HISS gives the monoclinic Ti6N5 (110) surface (C2/m, #12) (d_slab = 4.3 Å) a mean density of states in a window of roughly ±0.2 eV centred on EF of 0.580 states/eV per atom.
PBEsol predicts that tetragonal Sb4AlP4As (I-4m2, #119) (cell parameters taken from In4AlP4As) (remark: doubtful) has a mean density of states in a window of roughly ±0.2 eV centred on EF of 0.425 states/eV per atom.
LAK predicts that orthorhombic InAg3 (Pmmm, #47) has a mean density of states in a window of roughly ±0.2 eV centred on EF of 0.270 states/eV per atom and an average Fermi velocity of 12.03 10⁵ m/s.
r²SCAN+rVV10 predicts that Cd2SnCuS4 (Imm2) has a mean density of states in a window of roughly ±0.2 eV centred on EF of 0.260 states/eV per atom.
LDA gives hexagonal VRuGe (P-6m2, #187) (cell parameters taken from NbRuGe) a mean density of states in a window of roughly ±0.2 eV centred on EF of 0.778 states/eV per atom and an average Fermi velocity of 3.791 10⁵ m/s.
r2SCAN gives tetragonal NbZr2Zn3 (P4/mmm, #123) a mean density of states in a window of roughly ±0.2 eV centred on EF of 0.561 states/eV per atom, a Drude ħω_p (rms average over x, y and z) of 2.924 eV, an in-plane Drude plasma frequency of 3.278 eV, a ρ × λ (directional average) of 19.18 10⁻¹⁶ Ω m² and an in-plane ρ0 × λ (⊥ c) of 15.81 10⁻¹⁶ Ω m².
rVV10 predicts that UGeS (P4/nmm) has a mean density of states in a window of roughly ±0.2 eV centred on EF of 1.669 states/eV per atom, a spin polarization ratio near the Fermi energy of 78.22 % and a largest on-site spin moment of 2.105 μ_B. When it is measured, the ordered moment is 1.26 μB (for U, 4 K, neutron powder diffraction).
WC predicts that YTaGe (I4/mmm) has a mean density of states in a window of roughly ±0.2 eV centred on EF of 1.022 states/eV per atom.
HSE06 predicts that orthorhombic Ga2Sb2Se3Te3 (Imm2, #44) has a mean density of states in a window of roughly ±0.2 eV centred on EF of 0.329 states/eV per atom.
PBEsol gives orthorhombic Al4NP2Bi (Pmm2, #25) a mean density of states in a window of roughly ±0.2 eV centred on EF of 0.309 states/eV per atom.
rMGGAC gives monoclinic BiSbTe (C2/m, #12) (at a pressure of 1 GPa) a mean density of states in a window of roughly ±0.2 eV centred on EF of 0.077 states/eV per atom.
HISS predicts that orthorhombic Ni2Ge (dinickel germanide) (Pmmn, #59) has a mean density of states in a window of roughly ±0.2 eV centred on EF of 0.213 states/eV per atom.